DFT results

When Ag3BiCl7 (Cm) is calculated with HSE06, the calculated VBM–CBM gap is 0.9 eV. When BaSr2GaO4F (I4/mcm) is calculated with a hybrid's calculation of manganese's light (HSE06 ΔSCF on r2SCAN+U's structure, scaled to measurement), the Mn²⁺ emission energy is 2.017 eV. When CsCl-type TiFe is calculated with r²SCAN, the phonon energy at which the cumulative resistivity at 77 K reaches 50% of its total is 23 meV. As measured, Rb6Si10O23 (Amm2) has a volume of 15.73 Å³/atom (diffraction). We ran r²SCAN on Rb6Si10O23 (Amm2) and found that its V/N is 16 Å^3/atom. We ran r2SCAN+rVV10 on C15 KBi2 and found that its Bi 6s PDOS at EF (states/eV/Bi atom) is 0.030 and its Bi 6p PDOS at EF (states/eV/Bi atom) is 0.51. We ran HSE06 on MgSm2Y (P4mm) and found that its V/N is 38 Å^3/atom. When N at the O position in Aurivillius-phase SrBi2Nb2O9 (Cmc2_1) (site 8b, x/a = 0.08, y/b = 0.48, z/c = 0.2) is calculated with r2SCAN with HSE06 band edges (remark: further charges may be stable), the no. of unpaired electrons for defect charge +3 is 2 and the no. of unpaired electrons for defect charge -1 is 0.00. When La6Cu6O17 (C2/m) is calculated with r²SCAN, the elastic modulus c44 is 74.3 GPa, the elastic modulus c55 is 36.6 GPa, the elastic modulus c66 is 44.3 GPa, the elastic modulus c15 is 4.1 GPa, the elastic modulus c25 is 8.2 GPa and the elastic modulus c35 is 9.6 GPa.